Simulation summary

Task: estimate the r²SCAN+rVV10 result for ordered Ba₀.₅Sr₀.₅Cl₂ (R3̄m, rhombohedral).
Answer: electron DOS effective mass 2.0 m_0, effective conduction band density of states (300 K) 6.8e+19 cm⁻³, energy offset of the second conduction band from the first 0.49 eV, mh* 1.4 m_0, valence-band density-of-states effective mass 4.5 m_0 and NV (300 K) 2.4e+20 cm⁻³

Task: estimate the r2SCAN result for Ag₂Au₂Bi (C2/m, monoclinic).
Answer: lightness in the CIE L*a*b* color space 86, a* -1, b* coordinate in CIELAB colour space 5 and CIE 1976 a,b chroma 5

Task: estimate the r²SCAN+rVV10 result for F-43m GaN(110) on Pn-3m SiC2N4(110).
Answer: work of interfacial separation 0.29 J m-2, closest atomic contact across the interface 2.02 angstrom and potential step due to the interface dipole -0.31 eV

Task: estimate the r2SCAN result for CoSn2Si2 (C2/m).
Answer: ρ_calc 6.06 g/cm^3, decomposition energy (negative if stable) 95 meV/atom, cohesive energy of the solid 4.26 eV/atom and DOS(EF) 0.33 per eV per atom

Task: estimate the r²SCAN+rVV10 result for the (011̄) KZr₅Te₁₀ surface (P1̄, triclinic) (same orientation, cut at a different position).
Answer: surface energy γ 0.16 J m-2

Q: What does r²SCAN+rVV10 with HSE06 band edges give for a Cl_F center in Sb₂F₇ (P2₁/m, monoclinic) (Wyckoff position 4f (0.09, 0.01, 0.78), growth conditions most favorable for the defect) (remark: further charges may be stable)?
A: The formation energy with the Fermi level at midgap is 0.93 eV.

Q: What does rSCAN give for CoCu (P-3m1)?
A: The D(E) averaged from about 0.2 eV below to about 0.2 eV above EF is 0.570 states/eV per atom, the degree of spin polarisation around EF is -54.99 % and the largest atomic spin magnetic moment is 1.946 Bohr magnetons.

Q: What does r²SCAN+U+rVV10 give for NaCuCl₃ (P1̄, triclinic)?
A: The number of 3d electrons per copper atom in filled states is 9.3, the band center ε_3d − E_VBM of occupied Cu states is -3.30 eV, the number of 3p electrons per chlorine atom in filled states is 5.6 and the band center ε_3p − E_VBM of occupied Cl states is -1.82 eV.

Task: estimate the r2SCAN result for KSbP₂S₆ (P2₁, monoclinic).
Answer: bulk modulus 15 GPa

Task: estimate the r²SCAN+rVV10 result for PbSe (Cm).
Answer: elastic shear modulus 9.6 GPa, E-modulus 26.2 GPa, ν 0.36, ρ_calc 8.00 g/cm^3, bulk modulus B 30.4 GPa and universal elastic anisotropy (AU) 9.3
Experiment gives PbSe (Fm-3m) a Young's modulus of 65.2 GPa (300 K, from measured sound speeds, ultrasonic pulse-echo) and a density of 8.15 g/cm³ (300 K). Experiment gives PbSe (clausthalite, Fm-3m) a shear modulus of 25.9 GPa. Experiment gives PbSe (rock salt, Fm-3m) a Poisson's ratio of 0.29 (ultrasonic sound velocity) and a bulk modulus of 47.9 GPa (298 K, high-pressure neutron powder diffraction).

Task: estimate the r²SCAN+rVV10 result for Yb2ZnSe4 (Fd-3m).
Answer: volume dependence of the magnetic moment, ∂ln m/∂ln V -0.19 and bulk modulus B 61.6 GPa

Q: What does r²SCAN+rVV10 give for LiGaI₃ (P2₁/m, monoclinic)?
A: The one-dimensional r.m.s. amplitude of vibration of lithium atoms at 0 K is 0.125 angstrom, the one-dimensional r.m.s. amplitude of vibration of gallium atoms at 0 K is 0.049 angstrom and the one-dimensional r.m.s. amplitude of vibration of iodine atoms at 0 K is 0.049 angstrom.

Task: estimate the r²SCAN+U result for NaNi(CO3)(SO4) (P21).
Answer: calculated smallest direct gap 1.12 eV

Q: What does r2SCAN give for La₃PtCu (P1̄, triclinic)?
A: The DOS at the Fermi level (SOC included) is 0.75 per eV per atom and the binding energy per atom relative to free atoms (SOC included) is 4.65 eV/atom.

Task: estimate the r2SCAN result for V₅Mn₄Fe₂ (R3̄m, rhombohedral).
Answer: magnetization M 0.39 μ_B/atom

Task: estimate the r²SCAN+rVV10 result for Na₄Cr₃UO₁₄ (P1̄, triclinic).
Answer: elastic shear modulus 15 GPa and E-modulus 39 GPa

Q: What does SOGGA give for the (100) Sc₅SnTe₅ surface (C2/m, monoclinic) (6.1-Å-thick slab) (remark: doubtful: it includes the strain energy of another functional's geometry)?
A: The surface energy γ is 1.19 J m-2.

Q: What does r²SCAN+U give for Rb₃Ag₂UCl₉ (C2/m, monoclinic)?
A: The NV (300 K) is 4.9e+19 cm⁻³, the spacing between the uppermost valence band and the next one of like spin is 0.15 eV and the depth of the opposite-spin valence-band top below the VBM is 0.02 eV.

Task: estimate the optB86b-vdW result for V₂Au (C2/m, monoclinic) (uniaxially strained by -2.4% along [001]).
Answer: D(E) averaged from about 0.2 eV below to about 0.2 eV above EF 1.028 states/eV per atom

Task: estimate the r²SCAN+rVV10 result for Sb(0001) on SrO(110) (rock salt structure).
Answer: equilibrium interfacial distance d0 2.20 angstrom

Task: estimate the r2SCAN result for langbeinite-type Rb₂Cd₂(SO₄)₃.
Answer: bulk modulus B 37.9 GPa

Task: estimate the HSE06 result for Cr on Al's site in SrAl2O4 (P63).
Answer: double donor level (+2/+1) above Ev 0.98 eV, double donor level (+2/+1) below Ec 4.85 eV, donor level (+1/0) above Ev 3.20 eV, donor level (+1/0) below Ec 2.63 eV, acceptor level (0/-1) above Ev 4.70 eV and acceptor level (0/-1) below Ec 1.13 eV

Task: estimate the r2SCAN result for Ca₃Sn₂O₇ (Cmc2₁, orthorhombic).
Answer: energy separation between the two highest valence bands 0.00 eV

Q: What does r²SCAN+rVV10 give for spinel MgSc₂S₄ (110) on a tetragonal CdZnTe₂ (100) [zincblende (110)] substrate?
A: The work of interfacial separation is 0.508 J m-2, the closest atomic contact across the interface is 2.30 angstrom and the potential step due to the interface dipole is -0.504 eV.